crystal, symmetry, functional, V/N [Å^3/atom], expt.
orthorhombic K1 Na1 Te1, "Pnma, orthorhombic", r²SCAN, 34.0, volume = 33.78 Å³/atom (diffraction)